compound, symmetry, system, functional, remark, result, measured
orthorhombic Fe2MnB4, "Immm, No. 71", -, r2SCAN, -, magnetic moment 0.00 μB per atom, -
CsBrO3, R3m, -, r2SCAN, -, elastic constant (C11) 39.8 GPa; elastic constant (C12) 13.1 GPa; elastic constant (C13) 11.6 GPa; elastic constant (C33) 27.9 GPa; elastic constant (C44) 11.4 GPa; elastic constant (C14) -3.3 GPa, -
Te in place of Ge or Si at the interface of Si0.75Ge0.25 on Si(001), -, 1.69×10¹⁴ per cm², r2SCAN, the alloy is an ordered stand-in, segregation energy (from the interior of Si) -0.05 eV; segregation energy (from the interior of Si0.75Ge0.25) -0.03 eV; partition energy (inside Si0.75Ge0.25 less inside Si) -0.01 eV, -
cubic NaCs2PCl6, "Fm-3m, No. 225", -, r²SCAN+rVV10, -, mean Bader basin volume (Cs) 35.9 Å³; mean Bader basin volume (Na) 8.8 Å³; mean Bader basin volume (P) 12.2 Å³; mean Bader basin volume (Cl) 30.2 Å³, -
vacancy-ordered double perovskite PdK2Cl6, -, -, r2SCAN, has imaginary modes, electronic permittivity 3.61; ionic permittivity 3.96; refractive index 1.90; birefringence 0.000; reflectance below the gap 0.096; electronic polarisability 25.8 Å³ per formula unit, -
tetragonal Ir3HfY2, "P4/mmm, No. 123", -, r2SCAN, -, volume 19.1 Å³ per atom, -
orthorhombic SbPOCl8, "Pnma, No. 62", at 0.5 gigapascals, r²SCAN+D3(BJ), -, volume 25.1 Å³ per atom, SbPOCl8 (Pnma) at ambient pressure: volume 26.86 Å³/atom (diffraction)
monoclinic Mo2ScO6, "P21, No. 4", -, HSE06, -, sizes of the largest moments within atomic spheres (Mo) 1.02 μB, -
tetragonal Sr2Ba2Sb2S, "I4/mmm, No. 139", 121Sb Mössbauer spectroscopy, r²SCAN+rVV10, -, isomer shift against InSb (Sb) 1.18 mm/s; quadrupole coupling (Sb) 4.18 mm/s; field gradient Vzz (Sb) -9.53 ×10²¹ V/m²; field gradient's asymmetry (Sb) 0.00, -
orthorhombic PdSrP2, "Cmcm, No. 63", -, r2SCAN, -, resistivity times mean free path along worst axis 45.8 ×10⁻¹⁶ Ω m², -
rhombohedral ZnRh4Hf2Sc(10-10), "R-3m, No. 166", thickness t = 6.4 Å, MACE-MPA-0 (machine-learned potential), -, surface energy 1.78 J/m², -
tetragonal ordered In0.5Al0.5Sb, "P-4m2, No. 115", free holes, r²SCAN + spin-orbit coupling, "The undoped crystal's own electrons and holes change the coefficient by 10 μV/K or more up to 10¹⁸ per cm³ at 900 K, and the second set's often at heavier doping and lower temperature too. Those values hang on the gap, and on giving electrons and holes the same relaxation time. r2SCAN usually makes a gap too narrow. HSE06 gives these bands a gap of 1.02 eV", Seebeck coefficient at 300 K (doping 1e+18 per cm³) 334 μV/K; Seebeck coefficient at 300 K (doping 1e+19 per cm³) 186 μV/K; Seebeck coefficient at 300 K (doping 1e+20 per cm³) 87 μV/K; Seebeck coefficient at 300 K (doping 1e+21 per cm³) 27 μV/K, -
monoclinic TaAm2YO6, "P21/c, No. 14", -, r²SCAN shifted to the HSE06 gap, -, refractive index at 589 nm (along a) 3.28; refractive index at 589 nm (along b) 3.36; refractive index at 589 nm (perpendicular to the ab plane) 3.35, -
ZnGe(SO4)3, R3c, -, r2SCAN, -, electronic permittivity 2.67; ionic permittivity 4.27; refractive index 1.63; birefringence 0.013; reflectance below the gap 0.058; electronic polarisability 18.1 Å³ per formula unit, -
orthorhombic Al2Zn3Zr3, "Cmcm, No. 63", -, r2SCAN, -, interband ε2 (0.5 eV) 79; interband ε2 (0.75 eV) 43; interband ε2 (1 eV) 36; interband ε2 (1.25 eV) 33; interband ε2 (1.5 eV) 25; interband ε2 (2 eV) 15, -
monoclinic C6H6CuIN2O, "P21/c, No. 14", -, r²SCAN+rVV10, -, energy above hull 316 meV/atom; cohesive energy 4.67 eV/atom; density 2.70 g/cm³; formation energy with spin-orbit coupling -0.061 eV/atom, -
cubic AlIrHfBa, "F-43m, No. 216", -, BEEF-vdW, -, lowest optical phonon at the zone centre (negative if imaginary) 85.50 cm⁻¹; onset of strong absorption (10 per μm) 0.795 eV; reflectance at 589 nm 65.05 %; refractive index at 589 nm 3.716; extinction coefficient at 589 nm 4.504; refractive index at 193 nm 1.244, -
orthorhombic ordered In0.875Ga0.125P0.25As0.75, "Pmm2, No. 25", -, r2SCAN, -, calculated widest gap near the Fermi level 0.309 eV; calculated gap between filled and empty levels 0.309 eV, -
CaO, -, -, r2SCAN, -, highest zone-centre vibration of the computed cell 401.8 cm⁻¹, -
IrAl5, I4/mcm, -, r2SCAN, -, interband ε2 (0.5 eV) 18; interband ε2 (0.75 eV) 26; interband ε2 (1 eV) 26; interband ε2 (1.25 eV) 28; interband ε2 (1.5 eV) 21; interband ε2 (2 eV) 25, -
rhombohedral Zn7Ag6, "R-3m, No. 166", -, r2SCAN, -, permittivity at 633 nm (ε1) -16; permittivity at 633 nm (ε2) 27, -
tetragonal NbBaNO2, "P4mm, No. 99", -, LAK, doubtful: it includes the strain energy of another functional's geometry, formation energy -2.60 eV per atom, -
triclinic MoCuF6, "P-1, No. 2", 300 K, r²SCAN+U, -, isochoric heat capacity 2.69 MJ/(m³ K), -
orthorhombic Rh4La2Sb3, "Cmce, No. 64", -, r2SCAN, -, states at the Fermi level 0.62 per eV per atom, -
Hf4Zr2C3N3, Pmm2, "neutral Hf vacancy (site 4 of 4), 24-atom cell, from the pure elements", mBEEF, doubtful: it includes the strain energy of another functional's geometry, formation energy 4.52 eV, -
triclinic C6H18AsCl2NSi2, "P-1, No. 2", -, r²SCAN+rVV10, -, field gradient Vzz (N) -5.48 ×10²¹ V/m²; field gradient's asymmetry (N) 0.77; quadrupole coupling size (N) 2.71 MHz; highest NQR line (N) 2.55 MHz; field gradient Vzz (As) -30.9 ×10²¹ V/m²; field gradient's asymmetry (As) 0.21, -
monoclinic MoTa12O33(10-1), "C2, No. 5", "top layer O, then a half layer of Ta, a half layer of O, O (out of 3 O), a half layer of Ta, 2 O (out of 3 O), a half layer of O, a half layer of Ta and O, from the bulk band edges", HSE06, -, surface electron affinity 2.94 eV, -
monoclinic ordered ZrSe0.5S1.5, "C2/m, No. 12", -, r²SCAN+rVV10, -, hole density of states mass 1.4 m_e; effective density of valence states at 300 K 4.3e+19 per cm³; distance to the next valence band 0.00 eV, -
orthorhombic BeSiN2, "Pmc21, No. 26", -, r2SCAN, -, shear modulus 189 GPa; Young's modulus 451 GPa, -
orthorhombic RhZrP, "Pnma, No. 62", -, r²SCAN + spin-orbit coupling, "The undoped crystal's own electrons and holes change the coefficient by 10 μV/K or more up to 10²¹ per cm³ at 300 K, up to 10²¹ at 600 K and up to 10²¹ at 900 K, and the second set's often at heavier doping and lower temperature too. Those values, of which some even have their sign reversed, hang on the overlap, and on giving electrons and holes the same relaxation time. r2SCAN can close a real gap. HSE06 gives these bands no gap", undoped Seebeck coefficient with scattering by density of states (300 K) -57 μV/K; undoped Seebeck coefficient with scattering by density of states (600 K) -52 μV/K; undoped Seebeck coefficient with scattering by density of states (900 K) -46 μV/K, -
AgAlS2, P3m1, "S 2p core level, reference: 2H-TaS2, in space group 194", r2SCAN, -, binding energy from the valence band top 160.77 eV; binding energy shift -0.04 eV; initial state part of the shift -0.70 eV; screening part of the shift 0.66 eV, -
tetragonal AgKF4, "I4/mcm, No. 140", free holes, r²SCAN + spin-orbit coupling, "The holes are so heavy that they may hop rather than move in bands, which the calculation assumes", Seebeck coefficient at 300 K (doping 1e+18 per cm³) 744 μV/K; Seebeck coefficient at 300 K (doping 1e+19 per cm³) 546 μV/K; Seebeck coefficient at 300 K (doping 1e+20 per cm³) 353 μV/K; Seebeck coefficient at 300 K (doping 1e+21 per cm³) 189 μV/K, -